DFT results

With r2SCAN with hybrid band edges, we obtain for a B0.7Sr0.3O1.35/4H-SiC stack (remark: a learned potential made the glass) a valence band offset (VBO, hole barrier) of 3.179 eV.
Calculations on rhombohedral InGeTe2 in R-3m with PET-OMAD-S (machine-learned potential) yield a lowest Γ-point phonon frequency excluding acoustic modes (imaginary reported as negative) of 71.34 cm^-1.
Calculations on cubic indium bismuthide (InBi) in F-43m (start: r²SCAN) with G0W0 from r2SCAN yield a G0W0 quasiparticle weight at the Fermi level (r2SCAN starting point) of 0.76, a band narrowing at E_F from r2SCAN to G0W0 of -10 % and an occupied bandwidth from G₀W₀ on top of r²SCAN of 6.03 eV.
Calculations on the cubic NiAl (110)/tetragonal ZnGeAs2 (110) interface with r2SCAN+rVV10 (remark: this method failed a lab check: work of separation) yield an interfacial work of separation of 1.54 J m-2.
Calculations on La6SiP2S3 in C2/m with r2SCAN+rVV10 yield a calculated band gap of 0.00 eV.
With r²SCAN, we obtain for tetragonal In3Sn in I4/mmm an absorption cross section per particle volume (C_abs/V) for a small sphere immersed in water, 400 to 700 nm of 4.2 μm²/μm³ and an absorption cross section per particle volume (C_abs/V) for a small sphere immersed in water, 700 to 1350 nm of 1.3 μm²/μm³.
Calculations on trigonal WMoTe3Se in P3m1 (absolute temperature 600 K) with r2SCAN+rVV10 yield a median speed of the phonons responsible for heat conduction along the hardest heat-flow direction of 1.3 km s⁻¹ and a median relaxation time of heat-carrying phonons along the lowest-κ direction of 63 ps.
Calculations on hexagonal Hf6CrGa2 in P-62m with r2SCAN + SOC yield a Cr orbital magnetic moment (spin quantization axis along [210]) of -0.090 μ_B and a μ_orb of Cr (spins ∥ b) of -0.091 μ_B.
With r2SCAN+rVV10, we obtain for Sn (100) on B-terminated TiB2 (0001) (aluminium diboride type) an interfacial work of separation of 2.27 J m-2, an interfacial work of adhesion (bounded above by 2γ of the metal) of 1.19 J m-2, an equilibrium wetting angle θ_eq of 0 deg and a vertical distance across the interface of 2.35 Å.
With HSE, we obtain for La2ScAu in P4mm (remark: doubtful: it relaxed to a cell whose proportions differ from the given one's by over 8%) a cell volume per atom of 29.4 Å^3/atom.
Calculations on CaSO4 in P6422 with r²SCAN yield an abs(C_Q) for S of 0.432 MHz, a highest nuclear quadrupole resonance frequency of sulfur of 0.237 MHz, a principal component of the electric field gradient at the oxygen site of 13.2 ×10²¹ V/m², an electric field gradient asymmetry η at the oxygen nucleus of 0.11, an abs(C_Q) for O of 8.16 MHz and a highest nuclear quadrupole resonance frequency of oxygen of 2.44 MHz.
Calculations on rhombohedral BaLa3 in R-3m with r²SCAN yield a principal component of the electric field gradient at the barium site of -13.6 ×10²¹ V/m², an abs(C_Q) for Ba of 77.8 MHz and a highest nuclear quadrupole resonance frequency of barium of 38.9 MHz.
Calculations on epsilon-Fe2N-type ditungsten carbide with r²SCAN yield a C11 of 557 GPa, a C12 of 212 GPa, a C13 of 279 GPa, a C33 of 538 GPa, a C44 of 207 GPa and a C15 of -7.7 GPa.
With r2SCAN+rVV10, we obtain for monoclinic SrSb2O4 in C2/m (absolute temperature 600 K) a lattice thermal conductivity along the b axis of 4.6 W/m·K.
Calculations on monoclinic V8Cr2Ir in C2/m with r²SCAN yield a resistivity × MFP, worst axis of 11.3 ×10⁻¹⁶ Ω m².
In experiments on unstrained Sc2Te3 (Fddd), the volume is 29.41 Å³/atom (298 K, diffraction). With GGA-PBEsol, we obtain for orthorhombic scandium(III) telluride (Sc2Te3) in Fddd ((100) biaxial strain, ε = +1%) a cell volume per atom of 29.0 Å^3/atom.
Calculations on monoclinic SrYNiTe3 in C2/m with r2SCAN+rVV10 yield a Ni-site μ_spin magnitude (incl. SOC) of 0.79 μ_B.
Calculations on Ge2O3 in R-3 with r2SCAN+rVV10 yield a cell volume per atom of 13.2 Å^3/atom.
With HSE, we obtain for PdPt2Pb2 in R-3m a calculated band gap of 0.00 eV.
With r²SCAN, we obtain for Rb2Cu2PuS4 in C2/m a Pu-site μ_spin magnitude (incl. SOC) of 3.93 μ_B.
With r²SCAN, we obtain for tetragonal YTOS (Y2Ti2O5S2) in I4/mmm (absolute temperature 600 K) a κ_L along a in a single 100 nm grain of 4.0 W/m·K, a lattice thermal conductivity along the b axis within a single 100 nm grain of 4.0 W/m·K and a κ_L along c in a single 100 nm grain of 1.5 W/m·K.
With GGA-PBEsol, we obtain for tetragonal Zr5MnRh4 in P4/mmm (remark: without LO-TO splitting) a maximum zone-center phonon frequency (no LO-TO splitting) of 246 cm^-1.
With HSE06+D3, we obtain for tetragonal Tl10Se4S in P4/n a calculated band gap of 0.36 eV.
Calculations on tetragonal Ba2LaF8 in I4/mmm with r²SCAN yield a cell volume per atom of 15.5 Å^3/atom.
Calculations on cubic Ti4O3N in Pm-3m with r²SCAN yield a Bader volume averaged over Ti sites of 8.6 Å^3, a Bader volume averaged over O sites of 10.3 Å^3 and a Bader volume averaged over N sites of 12.1 Å^3.
Calculations on mullite-type Bi2Fe4O9 with r2SCAN+U yield a mean Bader charge on bismuth atoms of 1.91 e, a mean Bader charge on iron atoms of 1.89 e and a mean Bader charge on oxygen atoms of -1.26 e.
With r²SCAN, we obtain for monoclinic Cu2CdSnSeSTe2 in Cm a near-Fermi-level density of states (DOS, window half-width ≈ 0.2 eV) of 0.034 states/eV per atom.
Calculations on monoclinic K2LaBiTe4 in P2/m (absolute temperature 300 K) with r2SCAN+rVV10 yield a κ_L along a in a single 100 nm grain of 1.1 W/m·K, a lattice thermal conductivity along the b axis within a single 100 nm grain of 1.5 W/m·K and a κ_L along c in a single 100 nm grain of 0.87 W/m·K.
Calculations on F-43m GaP(110) on I-42d AgAlTe2(101) with r2SCAN+rVV10 with HSE06 band edges yield a valence band step from the substrate to the film of -0.134 eV and a conduction band step from the substrate to the film of 0.117 eV.
Calculations on orthorhombic HfNbB2 in Amm2 with r²SCAN yield a real dielectric function ε_1(633 nm) of 5.4 and an absorptive part ε_2 of the complex permittivity for 633 nm light of 19.
With r2SCAN+rVV10 with HSE06 band edges, we obtain for Au vacancy in K2AuP in Cmcm (in the growth that favours it most) a defect formation energy at mid-gap of 0.80 eV.
Calculations on trigonal Cs3La(AsO4)2 in P-3m1 with r²SCAN yield an electron DOS mass m_de of 0.48 m_e, a N_C (300 K) of 8.4e+18 cm⁻³, an energy offset of the second conduction band from the first of 0.66 eV, a m_h of 15 m_e, a m_dh* of 22 m_e and a valence band effective density of states N_v at 300 K of 2.6e+21 cm⁻³.